First-principles data

- post-perovskite CaIrO<sub>3</sub>: hybrid DFT (HSE06) calculated bandgap energy 0.72 eV [observed: band gap 0.34 eV (post-perovskite, resistivity)]
- tetragonal Sr<sub>2</sub>Cu<sub>6</sub>P<sub>5</sub> in I4/mmm: DFT (r2SCAN) interband ε<sub>2</sub> at 0.5 eV 24, interband ε<sub>2</sub> at 0.75 eV 9.6, interband ε<sub>2</sub> at 1 eV 4.3, interband ε<sub>2</sub> at 1.25 eV 6.7, interband ε<sub>2</sub> at 1.5 eV 9.6, interband ε<sub>2</sub> at 2 eV 12
- monoclinic Rb<sub>2</sub>Tl<sub>2</sub>SnCl<sub>6</sub> in C2/m: r2SCAN+rVV10 splitting of the top two valence bands 0.95 eV
- diamond(110)–HfN interface: r2SCAN with HSE06 band edges (remark: this method failed its lab check) n-type barrier height 4.24 eV, p-type barrier height 1.06 eV
- zinc blende BeTe, Be vacancy diffusion, ion charge: 2, path: the easiest: HSE06 on a learned potential's paths E<sub>m</sub> 1.69 eV
- trigonal GeSi<sub>2</sub> in P3m1, uniaxial strain ∥ [0001]: -1.2%: PBEsol on HSE06 bands + spin-orbit coupling (remark: doubtful) directionally averaged electron mobility at room temperature 974.2 cm2/V·s, μ<sub>e</sub> along the stress axis at room temperature 795.5 cm2/V·s, mean transverse electron mobility (⊥ to the loading axis, 300 K) 1064 cm2/V·s, one-third of the trace of the hole mobility tensor at room temperature 2274 cm2/V·s, μ<sub>p</sub> (⊥ stress, avg., 300 K) 907.2 cm2/V·s
- NaTlMnH6 in F-43m: WC (remark: not the ground state) magnetic moment 0.33 μB/atom
- monoclinic K<sub>3</sub>NaTl<sub>2</sub>I<sub>6</sub> in C2/m: r2SCAN+rVV10 E_above_hull 18 meV atom⁻¹, cohesive energy E<sub>c</sub> 2.76 eV per atom, volumetric mass density 4.41 g/cm³, formation energy E<sub>f</sub> calculated with spin–orbit coupling (SOC) -1.277 eV per atom
- LiAgCu2I4 in I-42m: DFT (r2SCAN) atomic volume 30.5 A^3/atom
- orthorhombic Pr<sub>4</sub>FeSn<sub>8</sub> in Pmm2, j: 0.4, double counting: following, bands: pbesol, kelvin: 600: PBEsol+DMFT at 600 K with J = 0.4 eV, paramagnetic (remark: 4f levels left out; 4f moments left out) DMFT gap in the paramagnetic phase 0.0 eV, mass enhancement m*/m from DFT+DMFT 1.28, DMFT-calculated electronic heat capacity coefficient per f.u. 31.3 mJ/(mol K²), maximum single-axis long-lived local moment of the paramagnetic phase from DMFT 0.68 Bohr magnetons, largest equal-time local moment along one axis in DMFT 1.678 Bohr magnetons
- trigonal MnSn<sub>2</sub>I<sub>6</sub> in P-31m: r2SCAN+U+rVV10 electron band mass 0.48 m_e
- orthorhombic ZrTiTa<sub>2</sub>Mo<sub>6</sub> in Amm2, -1% equibiaxial strain in (001): EAM (force field) atomic volume 16.5 A^3/atom
- monoclinic LiTi<sub>2</sub>O<sub>4</sub> in C2/m: r2SCAN+U electron DOS effective mass 8.1 m_e, effective density of states for electrons at room temperature 5.7e+20 per cm³, spacing of the two lowest conduction bands in the spin channel of the CBM 0.01 eV, hole eff. mass 1.9 m_e, hole DOS effective mass 5.2 m_e, valence-band effective DOS at room temperature 3e+20 per cm³
- rhombohedral HfTaC<sub>2</sub> in R-3m, -1% equibiaxial strain in (10-10): PET-OMat-S (machine-learned potential) atomic volume 11.6 A^3/atom
- Ru3Ga2B2 in Cmmm, +3.6% uniaxial strain along [001], other dimensions held: hybrid DFT (HSE06) calculated bandgap energy 0.00 eV
- inverse Heusler Fe<sub>2</sub>CoGe (100), terminated by FeGe over FeCo: DFT (r2SCAN) work function Φ 4.11 eV
- bixbyite In<sub>2</sub>O<sub>3</sub>, B-for-In substitution, Wyckoff position 24d at (0.28, 0, 0.25): r2SCAN with HSE06 band edges (+2/+3) defect level above the top of the valence band 0.55 eV, (+2/+3) defect level below the bottom of the conduction band 2.04 eV, (0/+1) defect level above the top of the valence band 1.08 eV, (0/+1) defect level below the bottom of the conduction band 1.52 eV
- orthorhombic SrNiIn in Pnma: DFT (r2SCAN) real part of the relative permittivity at 633 nm -2.3, imaginary part of the dielectric function at 633 nm 14
- monoclinic Bi<sub>2</sub>Zr<sub>2</sub>O<sub>7</sub> in P2<sub>1</sub>: DFT (r2SCAN) average Bader charge of Bi 1.96 e, average Bader charge of Zr 2.67 e, average Bader charge of O -1.32 e
- tetragonal NbFeIr<sub>2</sub> in P4/mmm: PBEsol+DMFT largest long-lived d-shell local moment in the paramagnetic state 0.861 Bohr magnetons, largest instantaneous d-shell moment m<sub>inst</sub> 1.969 Bohr magnetons, effective mass enhancement 1.737
- tetragonal NiAlGe in P4/nmm: DFT (r2SCAN) atomic volume 14.3 A^3/atom
- a-S<sub>0.66</sub>In<sub>0.2</sub>Ga<sub>0.08</sub>Se<sub>0.06</sub>: r2SCAN+rVV10 (remark: a learned potential made the glass) specific heat capacity in the harmonic approximation at 100 K 0.257 kJ/(kg K), specific heat capacity in the harmonic approximation at 150 K 0.331 kJ/(kg K), specific heat capacity in the harmonic approximation at 200 K 0.373 kJ/(kg K), specific heat capacity in the harmonic approximation at 250 K 0.399 kJ/(kg K), specific heat capacity in the harmonic approximation at room temperature 0.415 kJ/(kg K), specific heat capacity in the harmonic approximation at 400 K 0.432 kJ/(kg K)
- trigonal NiCm<sub>6</sub>Si<sub>2</sub>S<sub>14</sub> in P3: DFT (r2SCAN) atomic volume 21.6 A^3/atom
- monoclinic RbNa<sub>7</sub>Co<sub>2</sub>O<sub>6</sub> in C2/m: r2SCAN shifted to the HSE06 gap refractive index in the long-wavelength limit 1.74, high-frequency dielectric constant ε<sub>∞</sub> 3.04, index of refraction n for 589 nm light 1.81, optical birefringence (λ → ∞) 0.025, birefringence at 589 nm 0.024, direct absorption onset at α = 1 μm⁻¹ 3.06 eV